Calculated properties

formula & space group & functional & remark & energy of formation [eV per atom] & experimental value \\
\hline
PdFe2Br8 & No. 12 & r2SCAN+U+rVV10 & - & -0.5 & - \\
microcline AlKSi3O8 & - & r2SCAN meta-GGA & - & -3.0 & formation enthalpy -3970.8 kJ/mol (microcline, 298 K, from the elements, adjusted for consistency with phase equilibria) \\
AlZrHf2C2 & No. 194 & r2SCAN meta-GGA & - & -0.9 & - \\
Sn2TiBa3O9 & No. 164 & r2SCAN meta-GGA & - & -2.8 & - \\
CsTlS2H2 & No. 87 & r2SCAN+rVV10 & - & -0.6 & - \\
Y2Li2Ge3 & No. 63 & r2SCAN meta-GGA & - & -0.8 & - \\
Mo4Ti3C7 & No. 146 & r2SCAN meta-GGA & - & -0.4 & - \\
BS & No. 194 & SevenNet-l3i5 (machine-learned potential) & doubtful: it includes the strain energy of another functional's geometry & 1.2 & - \\
Co5IrWTa & No. 38 & RPA@r2SCAN & - & -0.1 & - \\
BiSn3Rh4 & No. 6 & r2SCAN meta-GGA & - & -0.4 & - \\
MoV3Ge8 & No. 71 & DFT (PBEsol) & - & -0.2 & - \\
Mo2Sr3O7 & No. 15 & r2SCAN+U & - & -2.7 & - \\
HgMg5O6 & No. 12 & DFT (PBEsol) & - & -2.3 & - \\
AgSbF4 & No. 109 & r2SCAN meta-GGA & - & -2.0 & - \\
C20H12FeN8Pt & No. 2 & r2SCAN+rVV10 & - & 0.1 & - \\
Zr3O3N2 & Cmcm & r2SCAN meta-GGA & - & -2.9 & - \\
VPt3 & Pmmn & DFT (PBEsol) & - & -0.5 & VPt3 (I4/mmm): formation enthalpy -110 kJ/mol (direct synthesis calorimetry at 1473 K) \\
Zn5Se4Te & No. 12 & DFT (PBEsol) & - & -0.4 & - \\
CuK4CsAs2 & No. 194 & r2SCAN+rVV10 & - & -0.5 & - \\
Li6NBr3 & No. 225 & r2SCAN meta-GGA & - & -1.2 & - \\
FeTi3 & No. 71 & r2SCAN meta-GGA & - & -0.1 & - \\
Ag2BaGeS4 & No. 23 & r2SCAN meta-GGA & - & -0.9 & - \\
Y3Te2Se & No. 139 & r2SCAN+rVV10 & - & -1.7 & - \\
RbKLiI3 & C2/m & r2SCAN+rVV10 & - & -1.5 & - \\
Zn6SrBa2 & No. 191 & r2SCAN meta-GGA & - & -0.2 & - \\
KCoC4O4 & C2/c & r2SCAN meta-GGA & - & -0.9 & - \\
Hf15BaO31 & No. 1 & r2SCAN meta-GGA & - & -3.7 & - \\
(C3H6O)(Br2) & No. 15 & r2SCAN+rVV10 & - & -0.3 & - \\
akermanite MgCa2Si2O7 & - & r2SCAN meta-GGA & - & -3.2 & formation enthalpy -3865.6 kJ/mol, or -3.3387 eV/atom (akermanite, 298 K, calorimetry) \\
Cu3SnP7 & P21/m & r2SCAN meta-GGA & - & -0.2 & - \\
ScSbS3 & No. 62 & r2SCAN+rVV10 & - & -1.2 & - \\
NbTaC & No. 62 & r2SCAN meta-GGA & - & -0.6 & - \\